| crystal | symmetry | system | experimental value | theory | remark | result |
|---|---|---|---|---|---|---|
| α-boron suboxide | - | - | a = 5.374, c = 12.331 Å (diffraction) | LAK | - | cell parameter a 5.392 Å; cell length c 12.332 Å |
| PZT 20/80 (Pb5ZrTi4O15) | Cmm2 | substitutional Al impurity at the Zr site, at the allowed chemical potentials that minimize its formation energy | - | r²SCAN with HSE06 band edges | further charges may be stable | energy of formation for net charge 0 with the electron chemical potential at the VBM 1.57 eV; energy of formation for net charge -1 with the electron chemical potential at the VBM 1.72 eV |
| titanium silicocarbide MAX phase | - | - | shear modulus 139 GPa, Young's modulus 320 GPa (approximate value), Poisson's ratio 0.2 (polycrystal) | HSE06+D3 | - | G_iso 178 GPa; aggregate Young's modulus 422 GPa; ν_iso 0.187; C11 443 GPa; C12 102 GPa; C13 124 GPa |
| Y2Hf3N4 | P-3m1 | - | - | r²SCAN | - | volume per atom 14.1 Å³ per atom |
| PdP2O6 | Pmna | +3% strain applied along the [100] axis | - | MACE-MPA-0 (machine-learned potential) | - | strain-induced change in total energy 3.914 meV per atom; uniaxial tensile stress (negative in compression) 2.799 GPa |
| Li4Ag4Al | I4/mmm | - | - | r²SCAN | - | highest zero-field quadrupole resonance frequency of the Al nuclei 1.03 MHz |
| CaMn2Bi2 | P-3m1 | - | ordered moment 3.85 μB (trigonal CaAl2Si2-type, for Mn, neutron diffraction) | PBEsol | not the ground state | mean density of states in a window of roughly ±0.2 eV centred on E_F 1.191 states/eV per atom; near-E_F spin polarization -51.27 %; largest on-site spin moment 3.867 Bohr magnetons; orbital magnetic moment of the most magnetic element 0.078 Bohr magnetons |
| MgGa2O4 | Cmce | - | - | MACE-MPA-0 (machine-learned potential) | - | volume per atom 11.3 Å³ per atom |
| ilmenite-type zinc metagermanate | R-3 | vacant O site | - | r²SCAN with HSE06 band edges | further charges may be stable | photoluminescence linewidth at room temperature for recombination of a valence-band hole with the defect in charge state 0 0.68 eV |
| CdZn6Se3Te4 | Cm | - | - | HSE06 | - | calculated largest eigenvalue gap in the neighborhood of the Fermi level 1.016 eV; calculated HOMO-LUMO gap 1.016 eV |
| ScRhP | P4/nmm | - | - | r²SCAN | - | bulk elastic modulus 160 GPa |
| Cu2ZnMnS4 | I-42m | - | - | r²SCAN + spin-orbit coupling | - | magneto-crystalline anisotropy energy density K_MCA 0.10 MJ/m³; MCA energy 0.093 meV per magnetic atom; μ₀H_K 1.1 T; magnetic hardness parameter 1.51; upper bound on (BH)_max 11 kJ/m³; total spin magnetisation (μ₀M_spin) 0.24 T |
| BaSnO2 | P21/c | - | - | r²SCAN | - | C44 33.1 GPa; C55 26.8 GPa; C66 26.9 GPa; C15 -3.4 GPa; C25 -6.7 GPa; C35 -0.6 GPa |
| Tl2UBr4F2 | C2/m | - | - | HSE06 | - | calculated E_g (direct) 3.55 eV |
| K2Na2VMo3O12 | P4mm | (001) surface | - | r²SCAN | - | surface energy per unit area 0.58 J/m² |
| SrNb4O6 | P4/mmm | - | - | r²SCAN | - | Δa/a_0 in percent at a ΔV/V_0 of 1% 0.30; Δc/c (%) per 1% ΔV/V 0.39 |
| BaTi3Bi4 | Fmmm | - | - | r²SCAN+rVV10 | - | reflectance at 450 nm 42 %; reflectance at 550 nm 46 %; reflectance at 633 nm 54 %; reflectance at 650 nm 55 % |
| MnFe2ZnN | P4/mmm | +2% biaxial strain in the (110) plane | - | r²SCAN+rVV10 | - | magnetic moment per atom 1.64 Bohr magnetons per atom |
| Hf4Nb2C3N3 | P2/m | - | - | PBEsol | - | mean density of states in a window of roughly ±0.4 eV centred on E_F 0.279 states/eV per atom |
| Sr2RuH6 | Fm-3m | - | - | r²SCAN | - | first moment of the normalized strontium partial phonon density of states 123 cm-1; first moment of the normalized ruthenium partial phonon density of states 181 cm-1; first moment of the normalized hydrogen partial phonon density of states 1046 cm-1 |
| CaYCo2Si4 | Amm2 | - | - | r²SCAN | - | NN Co–Si separation 2.20 Å; NN Y–Si separation 3.00 Å; NN Ca–Si separation 3.02 Å |
| TiGeO4 | F-43m | - | - | PBEsol+DMFT | - | largest lasting magnetic moment of any d shell in the paramagnetic regime 0.000 Bohr magnetons; maximum equal-time d-shell moment 1.206 Bohr magnetons |
| ordered Mg0.5Cd0.5Te | P-4m2 | - | - | HSE06 | - | calculated band-gap energy 2.36 eV |
| ScPt3(100) on a Cu6Sn5(110) substrate | - | - | - | r²SCAN+rVV10 | - | work of separation W_sep 3.37 J/m²; shortest interatomic distance across the interface 2.51 Å; contact potential difference V_CPD 0.91 eV |
| (010) SrGaBi surface | Pnma | film thickness 9.7 Å | - | PBEsol+D3(BJ) | - | CBM depth below vacuum 3.59 eV |
| a-(Ta2O5)0.504(TiO2)0.195(GeO2)0.18(HfO2)0.12 | - | - | - | r²SCAN+rVV10 | a learned potential made the glass | constant-volume specific heat (harmonic approximation, 100 K) 0.137 J/(g K); constant-volume specific heat (harmonic approximation, 150 K) 0.203 J/(g K); constant-volume specific heat (harmonic approximation, 200 K) 0.255 J/(g K); constant-volume specific heat (harmonic approximation, 250 K) 0.295 J/(g K); constant-volume specific heat (harmonic approximation, 300 K) 0.325 J/(g K); constant-volume specific heat (harmonic approximation, 400 K) 0.365 J/(g K) |
| Ti8RhPd3 | P4/mmm | - | - | r²SCAN | metallic, and in good metals electrons carry most of the heat | Pugh's ductility index (B/G) 2.32; longitudinal sound velocity 5.90 km s⁻¹; shear wave velocity 3.09 km s⁻¹; average elastic wave velocity v_m 3.45 km s⁻¹; Θ_D 410 K; κ_ph,min 1.1 W m-1 K-1 |
| 2H-BaNiO3 | P63/mmc | Ba on Ni's site | - | r²SCAN with HSE06 band edges | - | (-1/-2) level relative to the valence band maximum 2.80 eV; (-1/-2) level's depth below the conduction band minimum 0.45 eV |
| BaSbP | P21/m | - | - | r²SCAN+rVV10 | - | worst-axis ρ_0λ 368 ×10⁻¹⁶ Ω m² |
| Ba3BiRu2O9 | P-3m1 | - | - | r²SCAN | - | Ba 5d projected DOS at the Fermi level (states/eV per Ba atom) 0.035; Bi 6s projected DOS at the Fermi level (states/eV per Bi atom) 0.002; Bi 6p projected DOS at the Fermi level (states/eV per Bi atom) 0.014; Ru 4d projected DOS at the Fermi level (states/eV per Ru atom) 1.01; O 2p projected DOS at the Fermi level (states/eV per O atom) 0.090 |
| Rh4GaGe3 | R3 | - | - | r²SCAN | - | NN Rh–Ge separation 2.46 Å; NN Rh–Ga separation 2.52 Å |
| RhSeF | C2/m | - | - | r²SCAN+rVV10 | - | shear modulus of elasticity 23.5 GPa; tensile modulus 60.8 GPa; ν 0.29; D_calc 6.66 g/cm3; bulk modulus 35.9 GPa; universal anisotropy index A^U 4.0 |